CdHgS2 (space group P-4m2) / DFT (LDA) / mixing enthalpy with respect to F-43m HgS and F-43m CdS: 4.054 meV/atom
Sr4Zn3F14 (space group P-62m) / r2SCAN+U, scaled to measurement / Eem(Mn²⁺) from r²SCAN+U: 2.01 eV
SiO2-LAU at T = 216 K and p = 3 bar / PBE-D3(BJ) / excess energy over the quartz structure: 11.5 kJ/mol per T
CaC2-type barium peroxide / vdW-DF2 / minimum optical phonon frequency ω_min at the Γ point (imaginary modes negative): 126.0 1/cm
BaICl (space group P63/mmc) / HSE06+D3 / magnetization M: 0.00 μB/atom
zinc silicon nitride (space group R-3m), (11-20)-plane biaxial strain: +1% / DFT-PBEsol / longitudinal wave speed cL in a polycrystal: 8.145 km s⁻¹ / polycrystalline transverse sound velocity: 4.417 km s⁻¹ / θD from the mean sound velocity: 714.3 K
GaAl2P2N (space group I-4m2) / HSE06@PBE / calculated bandgap: 1.21 eV
BiPt3Se5 (space group R3) / DFT-r2SCAN / calculated bandgap: 0.00 eV
BaSnH (space group Cmcm) / r2SCAN+rVV10 / mean atomic volume: 26.8 A^3/atom
Hf2SnN MAX phase (space group P63/mmc) / DFT-PBE / ΔEf: -0.98 eV atom⁻¹
MgNiZn2 (space group Fm-3m) / DFT-r2SCAN / crystallographic density Dx: 6.52 g cm⁻³ / E_coh per atom: 2.46 eV atom⁻¹ / density of states at the Fermi level: 0.34 per eV per atom
ThAuSn (space group Imm2) / DFT-PBEsol / e-ph-limited resistivity at 300 K, minimised over current direction: 74.14 uOhm cm / maximum-to-minimum directional resistivity ratio: 1.74 / resistivity due to phonon scattering at 77 K, calculated with Ziman's formula: 22.74 uOhm cm / phonon-limited TCR at 300 K: 0.34 % per K / τ_Drude(300 K): 18.1 fs / plasma frequency (PBEsol): 1.63 eV
Sn4Sb3 (space group R-3m) / r2SCAN+rVV10 / magnetization M: 0.00 μB/atom
L10 PdNi, (1 1 0) surface, 5.6 Å thick film / RPBE / near-Fermi-level density of states (DOS, window half-width ≈ 0.2 eV): 1.700 states/eV per atom / spin polarization ratio near the Fermi energy: -77.71 % / maximum atom-resolved spin moment: 0.966 μB
TiNiGe half-Heusler / DFT (LDA) / conduction-band effective mass: 0.90 m_e
Sb2O3 (space group C2/m) / the Bethe-Salpeter equation (on r2SCAN's bands) / BSE binding energy of the lowest singlet exciton: 0.342 eV / energy separation from S1 to the first bright excitonic state: 34 meV / energy of the first non-dark singlet exciton relative to the lowest singlet: 34 meV
CsRbMg2Br3I3 (space group P-6m2) / RPBE (remark: doubtful: the cell and its end members may not have kept one structure) / mixing enthalpy with respect to P-6m2 Cs2Mg2Br3I3 and P-6m2 Rb2Mg2Br3I3: 0.914 meV/atom
Cu2ZnSiO4 (space group P-3m1) / DFT-PBE / magnetization M: 0.04 μB/atom
In3CrO6 (space group P1) / r2SCAN+U / magnetization M: 0.30 μB/atom
CrSeCl (space group Pmmn) / r2SCAN+rVV10 / crystallographic density Dx: 4.31 g cm⁻³ / E_coh per atom: 3.75 eV atom⁻¹
Li2B2O3F2 (space group Ccc2) / DFT-r2SCAN / calculated smallest valence-to-conduction band separation at the same k-point: 8.05 eV
aluminum arsenide, external pressure of 4 GPa / DFT-PBEsol / lattice parameter a: 5.586 Å / crystallographic density Dx: 3.883 g cm⁻³ / mean nearest-neighbour distance: 2.419 Å / shortest Al–X distance (X in the first shell): 2.419 Å / longest Al bond length in the first coordination shell: 2.419 Å / relative volume change: -4.853 %; vs measured: AlAs (F-43m) at ambient pressure: density = 3.73 g/cm³ (300 K); AlAs (zincblende, F-43m) at ambient pressure: a = 5.661 Å (298 K)
ScGa2In3N6 (space group C2/m), +3% uniaxial strain along [001], other dimensions held / MACE-MPA-0 (machine-learned potential) / E_strain: 10.22 meV/atom / uniaxial stress (tension positive): 9.055 GPa
iron(III) fluoride (space group R-3) / r2SCAN+U / site magnetic moment (max.): 4.09 μB / magnetization: 0.00 T / energy advantage of parallel spin alignment over the best alternative arrangement: -9 meV per magnetic atom; vs measured: FeF3 (Fd-3m): ordered moment = 3.32 μB (for Fe, by neutron scattering); FeF3 (R-3c): saturation magnetisation = 0.004 T (300 K, weak ferromagnetic moment)
Y2Cl3 (space group C2/m) / r2SCAN+rVV10 / crystallographic density Dx: 3.69 g cm⁻³ / E_compound − E_competing phases: -61 meV/atom / E_coh per atom: 4.76 eV atom⁻¹
CoSn(BO3)2 (space group R-3), double counting: following, kelvin: 600 / PBEsol+DMFT at 600 K / DMFT magnetic-ion character of the band-edge states (lesser of the two edge values, 0 if there is no gap or a broad band defines it): 5 % / DMFT average long-lived local moment per Co atom: 2.9 μB
TiMo5Pt2 (space group P-4m2) / DFT-r2SCAN / ΔEf: -0.24 eV atom⁻¹
Pb5Po3Se2 (space group R-3m) / DFT-r2SCAN / high-frequency relative permittivity: 26.48
PrPdP (space group P63/mmc), (0001) surface / DFT-r2SCAN / work function φ: 2.37 eV
Cs3Fe2Te4F (space group Imm2) / r2SCAN+rVV10 / crystallographic density Dx: 4.96 g cm⁻³ / E_compound − E_competing phases: 97 meV/atom / E_coh per atom: 3.33 eV atom⁻¹
double perovskite Ba2ScNbO6 / DFT-PBE / minimum optical phonon frequency ω_min at the Γ point (imaginary modes negative): 88.34 1/cm / mean high-frequency relative permittivity: 5.183 / directionally averaged long-wavelength refractive index: 2.277 / ne − no: 0.000
LiNbN2 (space group I41md) / r2SCAN+rVV10 / crystallographic density Dx: 5.07 g cm⁻³ / E_compound − E_competing phases: 25 meV/atom / E_coh per atom: 5.65 eV atom⁻¹